{"formula": "Nb5VRu2", "sg": "I4/mmm", "xc": "r²SCAN", "closest Nb–Nb contact distance [Å]": 2.76, "distance between the nearest niobium and ruthenium atoms [Å]": 2.76, "distance between the nearest niobium and vanadium atoms [Å]": 2.76}
{"formula": "Cs2TeOF4", "sg": "Cmcm", "xc": "r²SCAN+rVV10", "V/N [Å3/atom]": 21.0, "expt.": "volume 21.96 Å³/atom (diffraction)"}
{"formula": "SrCaSn(PO4)2", "sg": "P21/m", "xc": "HSE06", "computed minimum direct band gap [eV]": 5.60, "computed electronic band gap Eg with SOC included [eV]": 5.58, "computed direct band gap with SOC [eV]": 5.58}
{"formula": "C40 TaSi2(11-22)", "xc": "r²SCAN", "E_vac − EF [eV]": 4.56, "expt.": "TaSi2 (P6422): work function 4.75 eV"}
{"formula": "GeSi", "sg": "C2/m", "case": "at 600 K", "xc": "r²SCAN", "100 × F_cubic/F_harmonic at classical thermal displacements": 21, "percentage share of four-phonon interactions in the scattering of heat-conducting phonons": 10, "percentage contribution of tunneling to thermal conductivity": 1}
{"formula": "β-Li5AlO4", "xc": "r²SCAN", "energy separation ΔE to the next valence band [eV]": 0.00}
{"formula": "amorphous In17As21Te9Se53", "xc": "r²SCAN+rVV10", "remark": "a learned potential made the glass; this method failed its lab check; its conductivities tend to be low", "vibrational thermal conductivity at 600 K in the Allen–Feldman model [W m⁻¹ K⁻¹]": 0.165}
{"formula": "CrFe2Ni2", "sg": "P-1", "xc": "r²SCAN", "spontaneous magnetization [T]": 0.73, "spin polarization P at the Fermi energy [%]": -37}
{"formula": "InGaBP3", "sg": "P3m1", "case": "+0.5% biaxial strain in the (0001) plane", "xc": "MN15", "computed minimum direct band gap [eV]": 2.494}
{"formula": "V2CrGa2", "sg": "C2/m", "xc": "r²SCAN", "maximum spin moment within an atomic sphere [Bohr magnetons]": 2.60}
{"formula": "TiCuZn6", "sg": "P4/mmm", "xc": "r²SCAN", "resistivity–mean free path product along the worst axis [×10⁻¹⁶ Ω m²]": 21.9, "current spin polarization [%]": -13}
{"formula": "ScInO3(1 2 1)", "sg": "Pnma", "case": "outermost layer O, subsurface 3 O, from the bulk band edges", "xc": "HSE06", "surface EA [eV]": 2.92}
{"formula": "Y3NiIn3Sn2", "sg": "P-62m", "xc": "r²SCAN", "zz component of the Y electric-field-gradient tensor in its principal axis system [×10²¹ V/m²]": -0.45, "asymmetry parameter of the electric field gradient at Y": 0.62, "zz component of the Ni electric-field-gradient tensor in its principal axis system [×10²¹ V/m²]": 0.84, "asymmetry parameter of the electric field gradient at Ni": 0.11, "magnitude of CQ(Ni) [MHz]": 3.27, "max. NQR freq. (Ni) [MHz]": 1.64}
{"formula": "Ba2ZnS3", "sg": "Pnma", "xc": "r²SCAN+rVV10", "equilibrium crystal shape (ECS) elongation": 1.14, "flatness of the Wulff construction": 1, "Wulff area fraction of the main facet family [%]": 37, "formation energy of a 5 nm nanoparticle [eV atom⁻¹]": -1.847, "sphericity Ψ of the equilibrium particle shape": 0.92}
{"formula": "α-GaN", "case": "As–Cd defect pair (As_{N}–Cd_{Ga})", "xc": "HSE06", "remark": "As_N–Cd_Ga can rearrange into a lower defect; shallow levels aren't counted", "lowest charge at which the defect is stable [e]": -1}
{"formula": "Zr3Cr2N5(1 0 0)", "sg": "C2/m", "case": "8.8 Å film", "xc": "HSE12s", "electronic density of states near the Fermi level (within about 0.2 eV) [states/eV per atom]": 0.100, "spin polarization near EF [%]": -46.60, "maximum site-projected spin moment [Bohr magnetons]": 3.121}
{"formula": "VCrNbC3", "sg": "C2", "xc": "r²SCAN", "remark": "doubtful", "V/N [Å3/atom]": 9.8}
{"formula": "Co5GaS8", "sg": "F-43m", "xc": "r²SCAN shifted to the HSE06 gap", "zero-frequency electronic refractive index": 3.77, "ε∞": 14.2, "589 nm refractive index": 3.91, "photon energy at which the direct absorption coefficient reaches 1 μm⁻¹ [eV]": 1.11, "computed absorption edge offset above Eg [eV]": 0.37, "photon energy at which the direct absorption coefficient reaches 10 μm⁻¹ [eV]": 1.52}
{"formula": "Li4Sn3O8", "sg": "R-3m", "xc": "r²SCAN", "E_hull [meV per atom]": 56, "cohesive energy [eV atom⁻¹]": 4.55, "density [g/cm³]": 5.00, "formation energy E_f calculated with spin–orbit coupling (SOC) [eV atom⁻¹]": -1.962}
{"formula": "AlTi2C", "sg": "Cmmm", "xc": "PET-OMat-S (machine-learned potential)", "V/N [Å3/atom]": 14.0}
{"formula": "NbRuB(1 0 0)", "sg": "Pmma", "case": "outermost layer Ru, subsurface NbRuB", "xc": "r²SCAN", "E_vac − EF [eV]": 4.01}
{"formula": "CsThTe2Br", "sg": "P21/m", "xc": "r²SCAN+rVV10", "energy separation ΔE to the next valence band [eV]": 0.19}
{"formula": "Zn2VN3", "sg": "Cmc21", "xc": "r²SCAN", "refractive index for light polarized along the a axis": 2.914, "refractive index nb (E ∥ b)": 2.779, "n (E ∥ c)": 2.830}
{"formula": "C7H15NO5", "sg": "P21", "xc": "r²SCAN+SOC", "valence-band spin splitting [meV]": 0.00, "spin-orbit-induced spin splitting in the conduction band [meV]": 0.00}